Compound; Symmetry; Functional; Remark; Result; lab value
MgHg4Se5; I-4m2; r2SCAN+rVV10; may be too low, without LO-TO splitting; highest phonon frequency ω_max 302 cm-1; -
Gd2Be2GeO7; P-421m; r2SCAN; -; "highest phonon frequency ω_max 1019 cm-1; highest LO phonon frequency at Γ 1003 cm-1; average phonon frequency 437 cm-1; θ_D (from mean phonon frequency) 838 K; largest gap in the vibrational density of states (VDOS) 63 cm-1; zero-point energy correction 81.3 meV/atom"; -
KSnAsS5; Pbam; r2SCAN+rVV10; -; "highest phonon frequency ω_max 515 cm-1; average phonon frequency 198 cm-1; θ_D (from mean phonon frequency) 380 K; largest gap in the vibrational density of states (VDOS) 129 cm-1; zero-point energy correction 36.8 meV/atom; gravimetric heat capacity at constant volume (298 K) 0.461 kJ/(kg K)"; -
KNaMnO2; Cccm; r2SCAN+U; -; "highest phonon frequency ω_max 606 cm-1; average phonon frequency 243 cm-1; θ_D (from mean phonon frequency) 466 K; largest gap in the vibrational density of states (VDOS) 10 cm-1; zero-point energy correction 45.2 meV/atom; gravimetric heat capacity at constant volume (298 K) 0.731 kJ/(kg K)"; -
AgZn2GaTe4; I-42m; r2SCAN+rVV10; -; "highest phonon frequency ω_max 220 cm-1; highest LO phonon frequency at Γ 220 cm-1; average phonon frequency 123 cm-1; θ_D (from mean phonon frequency) 236 K; largest gap in the vibrational density of states (VDOS) 14 cm-1; zero-point energy correction 22.9 meV/atom"; -
HgCdSe2; P-4m2; r2SCAN+rVV10; may be too low, without LO-TO splitting; highest phonon frequency ω_max 195 cm-1; -
NbOI3; C2; r2SCAN+rVV10; -; "highest phonon frequency ω_max 855 cm-1; highest LO phonon frequency at Γ 727 cm-1; average phonon frequency 173 cm-1; θ_D (from mean phonon frequency) 332 K; largest gap in the vibrational density of states (VDOS) 257 cm-1; zero-point energy correction 32.2 meV/atom"; -
SrGa2Te4; Cccm; r2SCAN+rVV10; -; "highest phonon frequency ω_max 240 cm-1; average phonon frequency 116 cm-1; θ_D (from mean phonon frequency) 223 K; largest gap in the vibrational density of states (VDOS) 27 cm-1; zero-point energy correction 21.6 meV/atom; gravimetric heat capacity at constant volume (298 K) 0.229 kJ/(kg K)"; -
HgGa2Se2; R-3m; r2SCAN+rVV10; At 298 K the displacement of Hg is too large for harmonic theory to hold; "highest phonon frequency ω_max 311 cm-1; average phonon frequency 135 cm-1; θ_D (from mean phonon frequency) 259 K; largest gap in the vibrational density of states (VDOS) 54 cm-1; zero-point energy correction 25.1 meV/atom; gravimetric heat capacity at constant volume (298 K) 0.238 kJ/(kg K)"; -
ZrAsO4; Cm; r2SCAN; -; "highest phonon frequency ω_max 990 cm-1; highest LO phonon frequency at Γ 990 cm-1; average phonon frequency 384 cm-1; θ_D (from mean phonon frequency) 736 K; largest gap in the vibrational density of states (VDOS) 53 cm-1; zero-point energy correction 71.3 meV/atom"; -
Fe3TiO6; P1; r2SCAN+U; -; "highest phonon frequency ω_max 711 cm-1; highest LO phonon frequency at Γ 694 cm-1; average phonon frequency 357 cm-1; θ_D (from mean phonon frequency) 685 K; largest gap in the vibrational density of states (VDOS) 0 cm-1; zero-point energy correction 66.4 meV/atom"; -
Pb7SnTe8; Fm-3m; r2SCAN+rVV10; -; "highest phonon frequency ω_max 124 cm-1; highest LO phonon frequency at Γ 120 cm-1; average phonon frequency 70 cm-1; θ_D (from mean phonon frequency) 133 K; largest gap in the vibrational density of states (VDOS) 0 cm-1; zero-point energy correction 12.9 meV/atom"; -
orthorhombic perovskite LaCrO3; -; r2SCAN+U; -; "highest phonon frequency ω_max 732 cm-1; average phonon frequency 340 cm-1; θ_D (from mean phonon frequency) 651 K; largest gap in the vibrational density of states (VDOS) 89 cm-1; zero-point energy correction 63.1 meV/atom; gravimetric heat capacity at constant volume (298 K) 0.409 kJ/(kg K)"; -
Bi2O2(SO4); C2/c; r2SCAN; -; "highest phonon frequency ω_max 1179 cm-1; highest LO phonon frequency at Γ 1178 cm-1; average phonon frequency 391 cm-1; θ_D (from mean phonon frequency) 751 K; largest gap in the vibrational density of states (VDOS) 345 cm-1; zero-point energy correction 72.8 meV/atom"; -
BaNd2Sc2O7; P42/mnm; r2SCAN; -; "highest phonon frequency ω_max 711 cm-1; average phonon frequency 301 cm-1; θ_D (from mean phonon frequency) 578 K; largest gap in the vibrational density of states (VDOS) 83 cm-1; zero-point energy correction 56.0 meV/atom; gravimetric heat capacity at constant volume (298 K) 0.391 kJ/(kg K)"; -
Sm3MnGaS7; P6_3; r2SCAN; -; "highest phonon frequency ω_max 393 cm-1; highest LO phonon frequency at Γ 393 cm-1; average phonon frequency 193 cm-1; θ_D (from mean phonon frequency) 370 K; largest gap in the vibrational density of states (VDOS) 46 cm-1; zero-point energy correction 35.8 meV/atom"; -
rhombohedral B4C; -; r2SCAN; -; "highest phonon frequency ω_max 1783 cm-1; highest LO phonon frequency at Γ 1783 cm-1; average phonon frequency 749 cm-1; θ_D (from mean phonon frequency) 1436 K; largest gap in the vibrational density of states (VDOS) 553 cm-1; zero-point energy correction 139.2 meV/atom"; Debye temperature = 1300 K (rhombohedral)
Ag2CuFeO4; P2/m; r2SCAN+U; may be too low, without LO-TO splitting; highest phonon frequency ω_max 644 cm-1; -
La2Bi; I4/mmm; r2SCAN+rVV10; -; "highest phonon frequency ω_max 116 cm-1; average phonon frequency 83 cm-1; θ_D (from mean phonon frequency) 158 K; largest gap in the vibrational density of states (VDOS) 0 cm-1; zero-point energy correction 15.4 meV/atom; gravimetric heat capacity at constant volume (298 K) 0.152 kJ/(kg K)"; -
ZnO; R3m; r2SCAN; -; "highest phonon frequency ω_max 563 cm-1; highest LO phonon frequency at Γ 563 cm-1; average phonon frequency 318 cm-1; θ_D (from mean phonon frequency) 611 K; largest gap in the vibrational density of states (VDOS) 117 cm-1; zero-point energy correction 59.2 meV/atom"; "ZnO (P63mc): Debye temperature = 414 K (calorimetric, T→0 limit from published cryogenic heat capacities); ZnO (wurtzite, P63mc): zone-centre LO phonon = 72 meV, or 581 cm⁻¹"
Mg8Mn3O11; R-3m; r2SCAN+U; -; "highest phonon frequency ω_max 695 cm-1; highest LO phonon frequency at Γ 691 cm-1; average phonon frequency 361 cm-1; θ_D (from mean phonon frequency) 693 K; largest gap in the vibrational density of states (VDOS) 0 cm-1; zero-point energy correction 67.2 meV/atom"; -
Sr2SnSe3F2; Pnma; r2SCAN; -; "highest phonon frequency ω_max 341 cm-1; average phonon frequency 152 cm-1; θ_D (from mean phonon frequency) 292 K; largest gap in the vibrational density of states (VDOS) 10 cm-1; zero-point energy correction 28.3 meV/atom; gravimetric heat capacity at constant volume (298 K) 0.332 kJ/(kg K)"; -
Y2MgIrO6; P2_1/c; r2SCAN; -; "highest phonon frequency ω_max 689 cm-1; average phonon frequency 350 cm-1; θ_D (from mean phonon frequency) 671 K; largest gap in the vibrational density of states (VDOS) 13 cm-1; zero-point energy correction 65.0 meV/atom; gravimetric heat capacity at constant volume (298 K) 0.394 kJ/(kg K)"; -
O3-type NaCrO2; -; r2SCAN+U; -; "highest phonon frequency ω_max 657 cm-1; average phonon frequency 372 cm-1; θ_D (from mean phonon frequency) 713 K; largest gap in the vibrational density of states (VDOS) 30 cm-1; zero-point energy correction 69.1 meV/atom; gravimetric heat capacity at constant volume (298 K) 0.708 kJ/(kg K)"; -